Calculated properties

* Na3NiPd3O8 (space group C2/m): DFT-HSE06 calculated bandgap energy 1.81 eV
* Y4GaC2Bi (space group P-6m2): DFT-r2SCAN absorption cross section per unit volume of a small sphere in water from 400 to 700 nm 23 μm²/μm³, absorption cross section per unit volume of a small sphere in water from 700 to 1350 nm 6.4 μm²/μm³
* monoclinic HfO2, defect pair of an O vacancy and a C-on-O substitution (V(O)–C(O)): DFT-HSE06 (4+/0) defect level above the top of the valence band 2.48 eV, (4+/0) defect level below the bottom of the conduction band 3.20 eV, (0/-) defect level above the top of the valence band 4.53 eV, (0/-) defect level below the bottom of the conduction band 1.16 eV, (-/2-) defect level above the top of the valence band 4.83 eV, (-/2-) defect level below the bottom of the conduction band 0.86 eV
* ZrPS (space group Immm): DFT-r2SCAN single-crystal elastic constant C44 70.5 GPa, single-crystal elastic constant C55 79.6 GPa, single-crystal elastic constant C66 63.8 GPa
* Rb2MgMnF6 (space group P4/mmm): PBEsol+U (remark: not the ground state) maximum spin magnetic moment on a single atom 4.680 Bohr magnetons
* Sc2MgRh (space group Immm): DFT-r2SCAN shortest Sc–Rh distance 2.56 angstrom, shortest Sc–Mg distance 3.08 angstrom
* Ca2HgO2Cl2 (space group C2/m): DFT-r2SCAN m_h* (3° from a) 1.8 m_0, effective mass of holes in the b direction 4.6 m_0, hole effective mass at 3° from the normal to the ab plane 5.3 m_0
* AgPN2 (space group I-42d): vdW-DF3-opt1 volume 11.0 Å^3/atom
* Mn3Co20B6 (space group Fm-3m): DFT-r2SCAN net magnetic moment μ 1.30 Bohr magnetons per atom [experiment: Mn3Co20B6 (alloy, Fm-3m): saturation moment per atom = 0.6931 μB (6 K, SQUID magnetometry)]
* Ba4Hf3O10 (space group I4/mmm), p-type carriers: r2SCAN+SOC thermopower at 900 K for a doping level of 1e+18 cm⁻³ 865 μV K⁻¹, thermopower at 900 K for a doping level of 1e+19 cm⁻³ 666 μV K⁻¹, thermopower at 900 K for a doping level of 1e+20 cm⁻³ 468 μV K⁻¹, thermopower at 900 K for a doping level of 1e+21 cm⁻³ 270 μV K⁻¹
* ScMoO2 (space group C2/c): r2SCAN+U Pugh's ductility index (B/G) 2.20, longitudinal elastic wave velocity (v_l) 6.65 km/s, transverse sound velocity 3.54 km/s, Debye sound velocity v_D 3.95 km/s, Debye temperature (Θ_D) 489 K, minimum lattice thermal conductivity 1.3 W m-1 K-1
* γ′-Co4N(210): DFT-r2SCAN surface energy per unit area 1.95 J/m^2